Simulation summary

| Compound | Symmetry | System | Method | Remark | Result |
|---|---|---|---|---|---|
| RbMoO$_3$(IO$_3$) | Pna2$_1$ | substitutional N on the O site (NO), Wyckoff position 4a at (0.06, 0.52, 0.97), chemical potentials set by the host's decomposition phases | r2SCAN with HSE06 band edges | further charges may be stable | formation energy in the +3 charge state with the Fermi level at the valence band maximum 0.08 eV; formation energy in the +2 charge state with the Fermi level at the valence band maximum 2.17 eV; formation energy in the +1 charge state with the Fermi level at the valence band maximum 4.51 eV; formation energy in the 0 charge state with the Fermi level at the valence band maximum 5.92 eV; formation energy in the -1 charge state with the Fermi level at the valence band maximum 7.44 eV |
| Rb$_2$GdScO$_4$ | P$\bar{3}$1m | site: Gd1 | PBEsol ΔSCF, scaled to measurement | - | estimated lowest 4f→5d absorption energy of Ce³⁺ 2.12 eV |